cubic In7GeIrO8 in F-43m; HSE06; calculated minimum vertical gap between the valence and conduction bands 1.45 eV; calculated band-gap energy (incl. SOC) 1.28 eV; calculated smallest direct gap including spin–orbit coupling (SOC) 1.35 eV
orthorhombic SiO2 in C222; HSE06; calculated minimum vertical gap between the valence and conduction bands 7.67 eV; calculated band-gap energy (incl. SOC) 7.65 eV [measured: SiO2 (P42/mnm): optical gap = 8.75 eV (single crystal, 290 K, optical absorption threshold); SiO2 (amorphous, fused silica): band gap = 9.0 eV (298 K)]
BaMg2OsH8 in P42/mmc; GW (G0W0@r2SCAN); calculated minimum vertical gap between the valence and conduction bands 4.01 eV; QP weight at the VBM 0.77; Z factor at the conduction band edge 0.82; calculated band-gap energy (incl. SOC) 3.77 eV; calculated smallest direct gap including spin–orbit coupling (SOC) 3.82 eV
orthorhombic NaAgCdF4 in Imma; HSE06; calculated minimum vertical gap between the valence and conduction bands 3.62 eV; calculated band-gap energy (incl. SOC) 3.45 eV; calculated smallest direct gap including spin–orbit coupling (SOC) 3.47 eV
triclinic C22H36F8I2N2O2 in P-1; HSE06; calculated minimum vertical gap between the valence and conduction bands 3.08 eV; calculated band-gap energy (incl. SOC) 3.05 eV
orthorhombic RaErAgTe3 in Cmcm; HSE06 (remark: 4f levels left out); calculated minimum vertical gap between the valence and conduction bands 1.74 eV; calculated band-gap energy (incl. SOC) 1.14 eV; calculated smallest direct gap including spin–orbit coupling (SOC) 1.51 eV
claudetite (As2O3) in P2_1/c; r2SCAN0; calculated minimum vertical gap between the valence and conduction bands 6.49 eV [measured: band gap = 4.0 eV (monoclinic)]
monoclinic AgZnBr3 in C2/m; HSE06; calculated minimum vertical gap between the valence and conduction bands 3.20 eV; calculated band-gap energy (incl. SOC) 3.10 eV
MgCdTeSe in R3m; HSE06+D3; calculated minimum vertical gap between the valence and conduction bands 1.92 eV; crystal density 4.86 g/cm³; decomposition energy (negative if stable) 109 meV per atom
monoclinic Cr3Si4O12 in P2_1; r2SCAN+U+rVV10; calculated minimum vertical gap between the valence and conduction bands 2.07 eV
chalcopyrite-type LiPN2; HSE06; calculated minimum vertical gap between the valence and conduction bands 6.05 eV
cubic AlV4Te8 in F-43m; HSE06; calculated minimum vertical gap between the valence and conduction bands 0.54 eV
orthorhombic ZnSnSbAs in I2_12_12_1; HSE06; calculated minimum vertical gap between the valence and conduction bands 0.32 eV; calculated band-gap energy (incl. SOC) 0.15 eV; calculated smallest direct gap including spin–orbit coupling (SOC) 0.15 eV
orthorhombic Ba2CeAlS5 in Cmc2_1; HSE06; calculated minimum vertical gap between the valence and conduction bands 2.64 eV
monoclinic LiBiP2O7 in P2_1; HSE06; calculated minimum vertical gap between the valence and conduction bands 5.90 eV; calculated band-gap energy (incl. SOC) 4.80 eV; calculated smallest direct gap including spin–orbit coupling (SOC) 4.90 eV
monoclinic Cs3KSnO4 in Cc; HSE06; calculated minimum vertical gap between the valence and conduction bands 4.01 eV; calculated band-gap energy (incl. SOC) 4.01 eV
monoclinic CaY2Po4 in C2/m; HSE06; calculated minimum vertical gap between the valence and conduction bands 1.59 eV
MgCd2Te3 in Cc; HSE06; calculated minimum vertical gap between the valence and conduction bands 2.15 eV; calculated band-gap energy (incl. SOC) 1.86 eV; calculated smallest direct gap including spin–orbit coupling (SOC) 1.86 eV
orthorhombic RbMgZnF6 in Imma; HSE06; calculated minimum vertical gap between the valence and conduction bands 0.53 eV
rhombohedral CeIn(BO3)2 in R-3; HSE06; calculated minimum vertical gap between the valence and conduction bands 3.89 eV; calculated band-gap energy (incl. SOC) 3.87 eV; crystal density 5.17 g/cm³; decomposition energy (negative if stable) 14 meV per atom
monoclinic SrLaCuGaO5 in Cm; HSE06; calculated minimum vertical gap between the valence and conduction bands 3.70 eV
cubic In2MoN4 in Fd-3m; HSE06; calculated minimum vertical gap between the valence and conduction bands 2.42 eV
C4H12AlLi in P21/c; r2SCAN+rVV10; calculated minimum vertical gap between the valence and conduction bands 4.90 eV
triclinic C7H5ClN2O2 in P-1; HSE06; calculated minimum vertical gap between the valence and conduction bands 3.33 eV; calculated band-gap energy (incl. SOC) 3.07 eV
SnS in P3m1; HSE06; calculated minimum vertical gap between the valence and conduction bands 1.84 eV; calculated band-gap energy (incl. SOC) 0.59 eV; calculated smallest direct gap including spin–orbit coupling (SOC) 1.82 eV [measured: SnS (orthorhombic puckered-layer (Pmcn), Pnma): smallest direct gap = 1.28 eV (300 K, polarized reflection/transmission); SnS (phase not stated): band gap = 1.1 eV (indirect, bulk)]
Sr2MnPtO6 in I4/m; HSE06; calculated minimum vertical gap between the valence and conduction bands 0.75 eV
orthorhombic CaNb2O4 in Pbcm; r2SCANh; calculated minimum vertical gap between the valence and conduction bands 2.35 eV; calculated band-gap energy (incl. SOC) 2.06 eV; crystal density 5.52 g/cm³; decomposition energy (negative if stable) -82 meV per atom
monoclinic C8H17NO2 in P2_1; HSE06; calculated minimum vertical gap between the valence and conduction bands 6.77 eV; calculated band-gap energy (incl. SOC) 6.72 eV
orthorhombic Na2MnGaF8 in Cmmm; HSE06; calculated minimum vertical gap between the valence and conduction bands 4.11 eV
monoclinic Ag2CdSiTeS3 in Cm; HSE06; calculated minimum vertical gap between the valence and conduction bands 1.71 eV
tetragonal AgMg2InTe4 in I-42m; HSE06; calculated minimum vertical gap between the valence and conduction bands 2.05 eV; calculated band-gap energy (incl. SOC) 1.79 eV; calculated smallest direct gap including spin–orbit coupling (SOC) 1.79 eV
monoclinic BaRh2Si9 in C2/c; HSEsol; calculated minimum vertical gap between the valence and conduction bands 0.56 eV; crystal density 4.90 g/cm³; decomposition energy (negative if stable) -22 meV per atom